- CeCu3B (Pm-3m), on the lattice of CeRh3B: GGA-PBEsol (remark: doubtful) net magnetic moment μ 0.22 μB/atom
- Nb2O5 (C2/m, No. 12): r²SCAN (remark: doubtful: two programs disagree under PBEsol) cell parameter along the c axis 5.483 Å
- TiW4 (C2/m): r²SCAN d ln M/d ln V 6.52, bulk modulus (K) 268 GPa
- spinel CdIn2O4 (Fd-3m, No. 227), +1% [001] uniaxial strain: PET-OMat-S (machine-learned potential) (remark: without LO-TO splitting) highest-frequency Γ mode without LO–TO splitting 560 cm^-1
- (H3O)Fe2O(AsF6)4F (Pm, No. 6): r2SCAN+U+rVV10 bulk modulus B 22 GPa
- Cr2ZrS4 (C2/m, No. 12): r²SCAN (remark: without LO-TO splitting) highest-frequency Γ mode without LO–TO splitting 352 cm^-1
- BaNb2O6 (Pmma): HSE06 with spin-orbit coupling computed VBM–CBM gap 3.27 eV [experimental value: BaNb2O6 (C2221): band gap 3.77 eV (powder, diffuse reflectance)]
- CdHgSe2 (R-3m): HSE12s+SOC volume per atom 23.2 Å³/atom
- BaMgAgBi2 (I-4m2): r2SCAN+rVV10 abs. cross section per particle volume (small sphere in water, 400–700 nm) 11 μm²/μm³, abs. cross section per particle volume (small sphere in water, 700–1350 nm) 8.0 μm²/μm³
- TiPdIn (P63/mmc, No. 194): r²SCAN mean Ti Bader volume 12.2 Å^3, mean Pd Bader volume 21.1 Å^3, mean In Bader volume 18.9 Å^3
- Ruddlesden-Popper Sr2TiO4 (I4/mmm), electrons: HSE06 + SOC Seebeck coefficient at 300 K and a carrier concentration of 1e+18 cm⁻³ -539 μV K⁻¹, Seebeck coefficient at 300 K and a carrier concentration of 1e+19 cm⁻³ -340 μV K⁻¹, Seebeck coefficient at 300 K and a carrier concentration of 1e+20 cm⁻³ -145 μV K⁻¹, Seebeck coefficient at 300 K and a carrier concentration of 1e+21 cm⁻³ -20 μV K⁻¹
- HfCr2N (P4/nmm, No. 129), at the lattice parameters of HfV2N: r²SCAN lowest optical phonon frequency at Γ (imaginary shown as negative) -72.20 cm^-1
- Nb3Co8Zn (R3m, No. 160): r²SCAN electronic DOS at the Fermi energy 1.13 per eV per atom
- Ni3FeSe4 (P-43m): r²SCAN (remark: has imaginary modes) most negative phonon frequency -136 cm^-1, maximum phonon frequency 293 cm^-1
- Pt5AlP (P4/mmm, No. 123): N12-SX density of states within about 0.2 eV of the Fermi energy 0.102 states/eV per atom
- AgMn3O8 (C2/m, No. 12), T/K = 600: r2SCAN+U lattice thermal conductivity along the a axis within a single 100 nm grain 1.9 W/(m·K), intragrain lattice thermal conductivity along b for a grain size of 100 nm 2.5 W/(m·K), κL along c in a single 100 nm grain 1.5 W/(m·K)